Computed values

Within DFT (r2SCAN), BNi$_{2}$RhSc (P4/mmm) is found to have an E$_{f}$ of -0.56 eV/atom.

Zr at the Hf position next to a vacancy on the Hf sublattice (Zr$_\text{Hf}$–V$_\text{Hf}$) in hafnia (Pca2$_{1}$) was studied in hybrid DFT (HSE06) (remark: Zr_Hf–v_Hf can rearrange into a lower defect; v_Hf can rearrange into a lower defect), where its binding energy of the complex for (Zr$_\text{Hf}$–V$_\text{Hf}$)[2-] formed from Zr$_\text{Hf}$[0] + V$_\text{Hf}$[2-] (energy cost of separating the pair) equals 0.09 eV.

Within r2SCAN+rVV10, F-43m ZnTe(110) on F-43m CdSe(110), fit 2 (remark: this method missed its lab check) is found to have a ΔE$_{v}$ (ZnTe relative to CdSe) of 0.77 eV and a ΔE$_{c}$ (ZnTe relative to CdSe) of 1.43 eV. As measured, the interface of ZnTe with CdSe has a valence band offset of 0.7 eV (ZnTe's edge is the higher, derived from conduction offset and gaps) and a conduction band offset of 1.35 eV (ZnTe's edge is the higher, film).

Mg4N2ClI (R-3m) was studied in PET-OMat-S (machine-learned potential), where its frequency of the lowest Γ-point optical mode (negative values denote imaginary frequencies) equals 48.71 1/cm.

Y3Co2Zn9 (Immm) was studied in DFT (r2SCAN), where its Y 4d PDOS at E$_{F}$ (states/eV/Y atom) equals 1.13, its Co 3d PDOS at E$_{F}$ (states/eV/Co atom) equals 0.67 and its Zn 3d PDOS at E$_{F}$ (states/eV/Zn atom) equals 0.012.

ScVO3 (R-3) was studied in r2SCAN+U, where its average phonon frequency of the Sc atoms equals 285 1/cm, its average phonon frequency of the V atoms equals 284 1/cm and its average phonon frequency of the O atoms equals 422 1/cm.

Au$_{4}$BaBiIn$_{2}$ (R$\bar{3}$m) was studied in DFT (r2SCAN), where its modulus of elasticity in shear equals 16.2 GPa, its Young modulus equals 44.7 GPa, its Poisson's ratio (μ) equals 0.38, its D$_{calc}$ equals 11.1 g/cm^3, its bulk modulus equals 59.6 GPa and its Ranganathan–Ostoja-Starzewski anisotropy index equals 3.5.

Within r2SCAN+U, O$_{5}$PW (C2/c) is found to have a linear pressure coefficient of E$_{g}$ of 13.6 meV/GPa, a computed band-gap deformation potential dE_g/d ln V of -0.65 eV, a volume scaling exponent of the magnetic moment of -0.03 and a bulk modulus of 47.7 GPa.

Au6LiAg (Cmmm) was studied in PET-OMat-S (machine-learned potential), where its volume equals 17.4 Å3/atom.

Within DFT (LDA), a neutral vacancy on the Li sublattice (V$_\text{Li}$) in Heusler Ga$_{2}$LiRh (64-atom cell) is found to have an electronic density of states near the Fermi level (within about 0.4 eV) of 0.385 states/eV per atom.

ordered Sr$_{0.5}$Ca$_{0.5}$TiO$_{3}$ (R3) was studied in r2SCAN, harmonic, where its lowest Γ-point optical phonon frequency (r2SCAN, negative if imaginary) equals 71 1/cm, its maximum Γ-point phonon frequency ω$_{max}$ (r²SCAN, no non-analytic term correction) equals 832 1/cm, its lowest cell-doubling phonon frequency (r2SCAN, negative if imaginary) equals 80 1/cm, its wavenumber of the largest imaginary mode at the r²SCAN level (written as negative, 0 if absent) equals 0 1/cm, its maximum phonon frequency (r2SCAN) equals 833 1/cm and its phonon DOS centroid (r2SCAN) equals 338 1/cm.

AuBaGa (Pnma) was studied in hybrid DFT (HSE06), where its computed energy gap equals 0.00 eV.

P-type conduction in Cu$_{2}$Se$_{2}$SiTe$_{2}$Zn (C2) was studied in HSE06 + spin-orbit coupling, where its Seebeck coefficient (1e+18 cm⁻³ doping, 900 K) equals 651 μV/K, its Seebeck coefficient (1e+19 cm⁻³ doping, 900 K) equals 455 μV/K, its Seebeck coefficient (1e+20 cm⁻³ doping, 900 K) equals 268 μV/K and its Seebeck coefficient (1e+21 cm⁻³ doping, 900 K) equals 127 μV/K.

Within hybrid DFT (HSE06), Ge migration by the interstitial mechanism in InP (zinc-blende, charge +2) is found to have a 3D migration barrier of 1.37 eV.

PdSr (Cmcm) was studied in DFT (r2SCAN), where its shortest Pd–Pd bond length equals 2.77 angstrom and its shortest Sr–Pd bond length equals 3.19 angstrom.

Within DFT (r2SCAN), AgRu(SO4)2 (C2/m) is found to have a D$_{calc}$ of 4.37 g/cm^3, a ΔE vs. competing phases of -9 meV atom⁻¹ and a cohesive energy of 4.31 eV/atom.

C$_{2}$O$_{6}$RhYb (P$\bar{1}$) was studied in DFT (r2SCAN), where its volume equals 11.4 Å3/atom.

BaO$_{6}$SW (P3) was studied in DFT-PBEsol, where its volume equals 15.4 Å3/atom.

FeLi$_{5}$Ni$_{4}$O$_{10}$ (C2/m) was studied in r2SCAN+U, where its effective valence band density of states (300 K) equals 5.6e+19 cm^-3, its ΔE to next VB (same spin) equals 0.02 eV and its energy separation between the spin-up and spin-down valence-band maxima equals 0.83 eV.

Within PBEsol+DMFT, Au$_{2}$CoSc$_{3}$ (P4/mmm) is found to have a largest persistent d-electron local moment in the paramagnet of 0.327 Bohr magnetons and a largest instantaneous d-shell magnetic moment of 1.458 Bohr magnetons.

CaMg$_{6}$Sb$_{6}$Sr$_{2}$ (P$\bar{3}$1m) was studied in PET-OMat-S (machine-learned potential), where its mean κ$_{lat}$ (T = 300 K) equals 3.764 W m⁻¹ K⁻¹, its κ$_{L}$ perpendicular to c at room temperature equals 3.793 W m⁻¹ K⁻¹, its c-axis lattice thermal conductivity at room temperature equals 3.704 W m⁻¹ K⁻¹ and its mean phonon thermal conductivity κ$_{ph}$ at room temperature, excluding phonon-isotope scattering equals 3.798 W m⁻¹ K⁻¹.

Mg4ZnSSeTe3 (Cm) was studied in DFT (r2SCAN), where its frequency of the lowest Γ-point optical mode (negative values denote imaginary frequencies) equals 49.03 1/cm.

Within r2SCAN+rVV10, Fr2Cu2TiTe4 (C222) is found to have a mean atoms-in-molecules (AIM) charge on Fr of 0.76 e, a mean atoms-in-molecules (AIM) charge on Cu of 0.17 e, a mean atoms-in-molecules (AIM) charge on Ti of 1.46 e and a mean atoms-in-molecules (AIM) charge on Te of -0.83 e.

Within DFT (r2SCAN), C$_{5}$Si$_{4}$V(101) surface (I$\bar{4}$) (remark: may be polar) is found to have a surface energy per unit area of 2.88 J m⁻².

zinc-blende AlAs (F-43m) (-1% biaxial strain in the (111) plane) was studied in DFT-PBEsol, where its volume equals 22.6 Å3/atom. Experimentally, unstrained AlAs (F-43m) has a volume of 22.67 Å³/atom (diffraction).

Rb2Mn2(SO4)3 (P213) was studied in r2SCAN+U, where its energy above the convex hull equals 0.0 meV atom⁻¹ and its D$_{calc}$ equals 3.53 g/cm^3. In experiments on it, the density is 3.546 g/cm³ (langbeinite, X-ray density).

AsLaTe (Pnma) was studied in HSE06 + spin-orbit coupling, where its undoped Seebeck coefficient α at room temperature (scattering rate ∝ DOS) equals -551 μV/K, its undoped Seebeck coefficient α at 600 K (scattering rate ∝ DOS) equals -271 μV/K and its undoped Seebeck coefficient α at 900 K (scattering rate ∝ DOS) equals -157 μV/K.

Within DFT (r2SCAN), CaPt$_{4}$Y$_{3}$ (I4/mmm) is found to have a DOS at E$_{F}$ with SOC of 0.48 per eV per atom and a cohesive energy E$_{c}$ including the spin-orbit interaction of 5.53 eV/atom.

Within r2SCAN+DMFT at 600 K with a fixed double counting, paramagnetic, Fe$_{2}$Lu (P6$_{3}$/mmc) is found to have a band gap of the paramagnetic state from DMFT of 0.0 eV, a highest DMFT-calculated instantaneous local moment along the quantization axis of 2.09 Bohr magnetons and a DMFT local moment m$_{loc}$ on long timescales of 1.11 Bohr magnetons.

germanium monosulfide (Cmcm) was studied in r2SCAN+rVV10, where its effective mass of electrons in the layer plane equals 1.4 m_e, its electron DOS mass m$_{de}$ equals 0.66 m_e, its N$_{c}$ at room temperature equals 1.3e+19 cm^-3, its CB1–CB2 separation equals 2.46 eV, its hole effective mass equals 0.15 m_e and its in-plane m$_{h}$* equals 0.11 m_e. When GeS (orthorhombic layered, Pnma) is measured, the hole mass is 1.59 m_e (along b, 77 K, ARPES).

Ge$_{2}$Pt$_{5}$ (C2/c) was studied in DFT (r2SCAN), where its product of resistivity and electron mean free path along the least favourable axis equals 22.6 ×10⁻¹⁶ Ω m².

Within r2SCAN+rVV10 with HSE06 band edges, a LuPO$_{4}$(100)/WSe$_{2}$(0001) stack is found to have a ΔE$_{v}$ (LuPO$_{4}$ relative to WSe$_{2}$) of -3.77 eV and a ΔE$_{c}$ (LuPO$_{4}$ relative to WSe$_{2}$) of 3.10 eV.